First-principles data

At the hybrid DFT (HSE06) level, AgMnF4 in P21/c shows a largest absolute integrated magnetization in any Mn atomic sphere of 3.30 μB. At the DFT (r2SCAN) level, rhombohedral ZnTlF<sub>6</sub> in R-3 shows a volume magnetization μ<sub>0M</sub> of 0.11 T and a spin polarization at the Fermi level of -100 %. At the hybrid DFT (HSE06) level, tetragonal Sn<sub>2</sub>MnCl<sub>6</sub> in P4<sub>2</sub>/mnm shows a largest absolute integrated magnetization in any Mn atomic sphere of 4.50 μB. At the hybrid DFT (HSE06) level, trigonal PdCaIO<sub>6</sub> in P-31c shows a largest absolute integrated magnetization in any Pd atomic sphere of 0.58 μB. According to r2SCAN+U, orthorhombic CeCsBr<sub>4</sub> in Cmcm has a net magnetic moment μ of 0.0 μB/atom. At the r2SCAN+rVV10 level, monoclinic SnSc<sub>2</sub>Tl<sub>2</sub>Se<sub>6</sub> in C2/m shows an atomic volume of 28 Å^3/atom. According to DFT (r2SCAN), beta-HgB<sub>4</sub>O<sub>7</sub> (remark: signs depend on the cell's orientation) has a NLO coefficient d32 of -6.85 pm/V, a NLO coefficient d33 of 5.00 pm/V and a NLO coefficient d31 of -4.60 pm/V. According to r2SCAN with HSE06 band edges, Ga on La's site in SrLaGaO4 in I4mm (in the growth that favours it most) has a formation energy E<sub>f</sub> of the defect with charge +1 for a Fermi level at the top of the valence band of 1.35 eV, a formation energy E<sub>f</sub> of the defect with charge 0 for a Fermi level at the top of the valence band of 2.22 eV and a formation energy E<sub>f</sub> of the defect with charge -2 for a Fermi level at the top of the valence band of 9.55 eV. According to DFT (r2SCAN), Fe2BeP in Fm-3m has an interband ε<sub>2</sub> at 3 eV of 15 and an interband ε<sub>2</sub> at 5 eV of 3.5. According to Boltzmann equation in r2SCAN+rVV10, MgCd2ZnSe4 in I-4 has a coherence fraction κ<sub>C</sub>/(κ<sub>P</sub> + κ<sub>C</sub>) at room temperature from r2SCAN BTE calculations of 2.00 %, a κ<sub>L</sub>,max/κ<sub>L</sub>,min at room temperature (r2SCAN, BTE) of 1.09, a minimum over directions of the lattice thermal conductivity κ<sub>l</sub> at room temperature from r2SCAN Boltzmann transport of 4.80 W/mK, a r2SCAN BTE mode-averaged phonon linewidth normalized by frequency at room temperature of 1.50 % and a mean phonon thermal conductivity κ<sub>ph</sub> at room temperature calculated using r2SCAN with van der Waals corrections of 5.07 W/mK. At the DFT (r2SCAN) level, TiSn2 in Fddd shows a main component V<sub>zz</sub> of the EFG tensor at Ti of -4.55 ×10²¹ V/m², an asymmetry parameter of the electric field gradient at Ti of 0.07, an unsigned quadrupole coupling constant (QCC) of Ti of 27.2 MHz and a highest nuclear quadrupole resonance frequency of titanium of 5.82 MHz. According to hybrid DFT (HSE06), rhombohedral Er<sub>4</sub>Ba<sub>3</sub>O<sub>9</sub> in R32 has an optical dielectric constant of 3.70, an index of refraction of 1.92, a n<sub>max</sub> − n<sub>min</sub> of 0.026, a sub-bandgap reflectance of 0.100 and a high-frequency polarizability α<sub>∞</sub> of 29.9 Å³ per formula unit. According to DFT (r2SCAN), A15 OsMo<sub>3</sub>(2 1 0) surface in Pm-3n has a surface energy of 3.1 J m-2. At the r2SCAN+U level, tetragonal CoAsO<sub>4</sub> in I4<sub>1</sub>md shows an elastic stiffness C11 of 529 GPa, an elastic stiffness C12 of 5.1 GPa, an elastic stiffness C13 of 146 GPa, an elastic stiffness C33 of 626 GPa, an elastic stiffness C44 of 173 GPa and an elastic stiffness C66 of 24.2 GPa. At the TM level, SrCaRh4Sn4 in Cmmm shows an average DOS within approximately ±0.2 eV of the Fermi level of 0.404 states/eV per atom. At the r2SCAN+D3(BJ) level, orthorhombic GaInS<sub>3</sub> in Cmc2<sub>1</sub> ((010)-plane biaxial strain: +0.75%) shows a calculated E<sub>g</sub>^dir of 2.275 eV. As measured, unstrained GaInS3 (P61) has a band gap of 2.73 eV (imaging spectroscopic ellipsometry).